CsFeZrTe3 in Cmcm
functional: r2SCAN meta-GGA
V/N: 33.0 Å³ per atom

lithium manganese oxide in Imma
functional: r²SCAN+rVV10
V/N: 9.8 Å³ per atom
lab value: LiMn2O4 (Fd-3m): volume 9.99 Å³/atom (diffraction)

scandium molybdate in Ia-3d
functional: r2SCAN meta-GGA
V/N: 16.6 Å³ per atom

gallium arsenide, +2.4% uniaxial strain along [110]
functional: DFT (PBEsol)
V/N: 23.3 Å³ per atom
lab value: unstrained GaAs (F-43m): volume 22.59 Å³/atom (diffraction)

MgSrSi2O6 in C2/c
functional: DFT (PBE)
V/N: 11.9 Å³ per atom

shandite-type Pb2Ni3Se2 in R-3m
functional: DFT (PBE)
V/N: 19.5 Å³ per atom
lab value: volume 18.59 Å³/atom (diffraction)

ordered In0.5Al0.5N in P3m1
functional: DFT (PBEsol)
V/N: 12.9 Å³ per atom

Hg2S in Pn-3m
functional: PET-OMat-S (machine-learned potential)
V/N: 38.8 Å³ per atom

actinium oxybromide in P4/nmm
functional: r²SCAN+D4
V/N: 22.9 Å³ per atom
lab value: volume 22.62 Å³/atom (diffraction)

cesium telluride in Pnma
functional: r²SCAN+rVV10
V/N: 48.5 Å³ per atom

ruthenium, at 12 GPa
functional: DFT (PBEsol)
V/N: 12.9 Å³ per atom
lab value: Ru (P63/mmc) at ambient pressure: volume 13.57 Å³/atom (diffraction)

OsScSr2O6 in I4/m
functional: r2SCAN meta-GGA
V/N: 12.8 Å³ per atom

MoNbN2 in P6_3/mmc
functional: r2SCAN meta-GGA
V/N: 10.4 Å³ per atom

Nb2MoCN2 in Amm2
functional: r2SCAN meta-GGA
V/N: 11.4 Å³ per atom

cesium cyanide in R3m
functional: DFT (PBE)
V/N: 26.9 Å³ per atom

ScPd2Ga in Fm-3m
functional: DFT-LDA
V/N: 15.1 Å³ per atom
lab value: volume 15.97 Å³/atom (diffraction)